Compound	Space group	Case	Method	Result	expt.
fluorite-type CoSi2 (111) surface	Fm-3m	12.3 Å film	r2SCAN	D(E) averaged from about 0.2 eV below to about 0.2 eV above E_F 0.496 states/eV per atom	-
CaGeN2	R-3m	-	BLYP	volume per atom 18.9 A^3/atom	-
ZrO2: monoclinic ZrO2 with 2 H added, structure 87a188	-	-	PBEsol	E_rel (start = 0) -1.17 eV	-
LiSr2Be(B2O5)(BO3)	P2_1/c	-	r2SCAN	magnetic moment 0.00 Bohr magnetons per atom	-
Ca3Cd(TeO3)4	P-1	-	r2SCAN	magnetic moment 0.00 Bohr magnetons per atom	-
MnMoBr6	R-3	-	r²SCAN+U+rVV10	theoretical density 4.91 g cm⁻³; E_hull (compound itself excluded from the hull) 100 meV/atom; total DOS at the Fermi energy 0.55 per eV per atom	-
MnScZrF9	P3m1	-	PBEsol	theoretical density 2.94 g cm⁻³	-
LiHF2	R-3m	-	r2SCAN	shear elastic modulus 19 GPa; elastic modulus (E) 50 GPa	-
Ba2Mn3CoAs4	C2/m	-	r2SCAN	calculated E_g 0.00 eV	-
RhTe6I3	R-3c	-	r²SCAN+rVV10	magnetic moment 0.00 Bohr magnetons per atom	-
NbRuPtCu	P4mm	-	r2SCAN	heat of formation -0.35 eV/atom	-
B20 RhSn	-	-	r²SCAN, from the Fermi surface	mean plasma frequency 1.88 eV	-
marcasite-type FeSe2	-	+1% uniaxial strain along [001]	PBEsol	volume per atom 16.0 A^3/atom	unstrained FeSe2 (Pnnm): volume 16.61 Å³/atom (diffraction)
CoHf(BO3)2	R-3	double counting: following, kelvin: 600	PBEsol+DMFT at 600 K	magnetic-ion contribution to the states at the poorer edge of the DMFT gap (0 if there is no gap or a wide band sets it) 1 %; average long-lived magnetic moment of the Co atoms from DMFT 2.9 μB	-
Ba3Ti2SnO9	Cmmm	-1% biaxial strain in the (001) plane	MACE-MPA-0 (machine-learned potential)	strain-induced change in total energy 2.566 meV/atom; mean in-plane normal stress in the tension-positive convention -3.101 GPa	-
orthorhombic CsPbCl3	Pnma	-	r²SCAN+rVV10	heat of formation -1.83 eV/atom	-